DFT-PBE run on (11-20) trigonal BaSi₂ surface, 10.1 Å thick film (remark: doubtful: it includes the strain energy of another functional's geometry) finished: surface energy = 0.40 J/m2
DFT-HSE06 run on zinc-blende AlAs in F-43m, -1.2% uniaxial strain along [110] finished: computed smallest direct gap = 2.816 eV; vs lab value: unstrained AlAs (F-43m): smallest direct gap 3.0 eV (298 K)
DFT-r2SCAN run on hexagonal KGeAs in P6₃mc finished: electronic permittivity by r2SCAN = 9.16
Boltzmann equation in PET-MAD, on a structure that the potential relaxed and DFT didn't run on orthorhombic HgSrGeSe₄ in Ama2, temperature: 300 finished: share of the lattice thermal conductivity that is tunnelling between modes at 300 K by the Boltzmann equation in a learned potential = 24 %, share of the heat-carrying phonons' scattering that is by four-phonon collisions at 300 K by the Boltzmann equation in a learned potential = 16 %, free path beyond which half of the heat is carried at 300 K by the Boltzmann equation in a learned potential = 8.3 nm
r2SCAN+rVV10 run on orthorhombic HgNaAs in Pbcm finished: computed band gap = 1.22 eV
DFT-PBE run on zinc-blende BP in F-43m, +3% biaxial strain in the (001) plane, other dimensions held finished: mean electronic relative permittivity = 9.239, long-wavelength refractive index (mean over directions) = 3.040, birefringence (extraordinary less ordinary index) = -0.076; vs lab value: unstrained BP (F-43m): electronic permittivity 7.8 (300 K), refractive index 3.34 (at 458 nm, 298 K, Brewster angle)
PET-OMAD-S (machine-learned potential) run on InAlP2 in P3m1 finished: elastic constant C44 = 28.78 GPa, Poisson's ratio (Hill average) = 0.298, Vickers hardness (empirical estimate) = 5.146 GPa, longitudinal speed of sound in a polycrystal = 5.654 km/s, transverse speed of sound in a polycrystal = 3.033 km/s, elastic Debye temperature = 355.5 K
PET-MAD-S 1.6 (machine-learned potential) run on rhombohedral HgCd₄Te₅ in R3m (remark: without LO-TO splitting) finished: highest zone-center phonon frequency = 157 cm-1
MACE-MPA-0 (machine-learned potential) run on tetragonal Cd₂TeSe in P-4m2 finished: shear modulus (Hill average) = 12.67 GPa, Young's modulus (Hill average) = 34.02 GPa, energy of mixing from CdTe and CdSe in the F-43m structure = 16.59 meV/atom, Poisson's ratio (Hill average) = 0.343, longitudinal speed of sound in a polycrystal = 3.138 km/s, transverse speed of sound in a polycrystal = 1.536 km/s
DFT-r2SCAN run on tetragonal MnMgGe in P4/nmm finished: density = 4.79 g/cm³, energy above competing phases = -41 meV/atom, cohesive energy = 3.24 eV/atom, states at Fermi level = 0.29 per eV per atom
vdW-DF-cx run on MgSnI4 in C2/m finished: net magnetic moment = 0.00 μB/atom
DFT-PBEsol run on orthorhombic Ga₂In₄As₃Sb₃ in Amm2, pressure: 1.5 GPa finished: longest distance from Sb to its first shell of neighbours = 3.035 Å, change in volume = -2.879 %
DFT-PBEsol run on GaAlN2, (11-20) film, about 8 Å thick, with Sc for the outermost Al finished: mean distance to the nearest neighbour = 1.900 Å, height between the outermost atoms = 6.696 Å, distance from a replaced site to the nearest atom of the rest of the film = 2.015 Å
r2SCAN+rVV10 run on rhombohedral Ni₃K₂O₄ in R-3m finished: net magnetic moment = 0.00 μB/atom
DFT-PBE run on rhombohedral TaCo₃Li₂O₈ in R-3m, +1% strain applied along the [0001] axis finished: mean electron effective mass = 1.06 m_e
DFT-PBEsol run on tetragonal ZnCa₂N₂ in I4/mmm finished: volume = 15.7 Å³/atom; vs lab value: volume 16.26 Å³/atom (diffraction)